Simulation summary

According to DFT-HSE06, sodium trifluoromanganate (P1) has a calculated electronic band gap of 4.34 eV.

At the r²SCAN+rVV10 level, CsInBr₃ (P2₁/c) shows a calculated electronic band gap of 3.29 eV.

At the DFT-HSE06 level, RuO(SeO₃) (C2/m) shows a calculated electronic band gap of 2.24 eV.

According to DD-r²SCANH, Sc(CN2)F (Pmmm) has a calculated electronic band gap of 5.32 eV.

At the PBEsol+D3 level, the (111) surface of vacancy-ordered double perovskite Cs2TeCl6 (Fm-3m) (18.1 Å film) shows a calculated electronic band gap of 2.67 eV. Measurements on bulk Cs2TeCl6 (Fm-3m) find an optical gap of 2.51 eV (powder, optical absorption edge).

According to DFT-HSE06, Na₄LiAlS₄ (I222) has a calculated electronic band gap of 4.09 eV.

At the DFT-HSE06 level, NaGaCl2 (Cmcm) shows a calculated electronic band gap of 1.93 eV.

According to r²SCAN+D4, gallium(II) selenide (C2/m) has a calculated electronic band gap of 2.11 eV. When GaSe (P-6m2) is measured, the band gap is 1.94 eV (band-edge photoluminescence peak).

According to HSEsol, cubic zinc telluride has a calculated electronic band gap of 2.15 eV. As measured, it has a band gap of 2.25 eV (sphalerite, at Γ).

At the r²SCAN+rVV10 level, Ba₄Al₁₁Sn₁₂ (I4̄3m) shows a calculated electronic band gap of 0.00 eV.

At the DFT-HSE06 level, CuB3As2S2 (P-4m2) shows a calculated electronic band gap of 1.24 eV.

According to DFT-PBEsol, the (100) surface of FeCo3 (P2/m) (8.4 Å film) has a calculated electronic band gap of 0.00 eV.